Computed values

At the a hybrid's calculation of manganese's light (HSE06 ΔSCF on r2SCAN+U's structure, scaled to measurement) level, zinkosite (anhydrous zinc sulfate) shows an E_em(Mn²⁺) of 1.80 eV.
According to a hybrid's calculation of manganese's light (HSE06 ΔSCF on r2SCAN+U's structure, scaled to measurement), ordered Mg0.5Cd0.5Cl2 (P2/m) (ion: Mn2+, site: Mg) has an E_em(Mn²⁺) of 1.89 eV.
According to a hybrid's calculation of manganese's light (HSE06 ΔSCF on r2SCAN+U's structure, scaled to measurement), Ba2Mg(BO3)2 (R-3m) has an E_em(Mn²⁺) of 2.05 eV.
According to a hybrid's calculation of manganese's light (HSE06 ΔSCF on r2SCAN+U's structure, scaled to measurement), Pb3ZnSnGe4O14 (P1) has an E_em(Mn²⁺) of 1.67 eV.
At the a hybrid's calculation of manganese's light (HSE06 ΔSCF on r2SCAN+U's structure, scaled to measurement) level, Cs2Mg2(SO4)3 (P213) shows an E_em(Mn²⁺) of 2.30 eV.
According to a hybrid's calculation of manganese's light (HSE06 ΔSCF on r2SCAN+U's structure, scaled to measurement), TlZnF3 (Pm-3m) has an E_em(Mn²⁺) of 2.25 eV.